Values from experiment

compound & method & conventional cell volume \\
\hline
Y5Ge3 (D8_8, P63/mcm, Z = 2) & experiment & 394.2 Å³, or 24.64 Å³ per atom \\
Ba2ZnMoO6 (Fm-3m, 40 atoms per cell) & experiment & 532 Å³, or 13.30 Å³ per atom \\
SnS2 (CdI2 type, P-3m1, 3 atoms per cell) & experiment & 67.48 Å³, or 22.49 Å³ per atom \\
YbF2 (fluorite, Fm-3m, Z = 4, nearest to 1:2 stoichiometry obtained, may contain some trifluoride) & experiment & 172.8 Å³, or 14.40 Å³ per atom \\
EuHg2 (P6/mmm, 3 atoms per cell, diffraction) & experiment & 79.26 Å³, or 26.42 Å³ per atom \\
KH2C4N3O (P21/c, Z = 4, 298 K, diffraction) & experiment & 610.9 Å³, or 13.88 Å³ per atom \\
TeOF2 (P21, Z = 4, diffraction) & experiment & 241.1 Å³, or 15.07 Å³ per atom \\
FeAsO4 (P21/c, Z = 4, diffraction) & experiment & 296.6 Å³, or 12.36 Å³ per atom \\